Computed values

Q: What does PBEsol give for Ge1 O2 (I4/m, no. 87)?
A: The volume is 11.5 Å³/atom.
Measurements on Ge1 O2 (P42/mnm) find a volume of 9.23 Å³/atom (diffraction).

Task: estimate the HSE06 result for zinc-blende ZnO (+1.5% uniaxial strain along [001]).
Answer: calculated band gap 2.20 eV
In experiments on unstrained ZnO (zinc blende, F-43m), the band gap is 3.27 eV.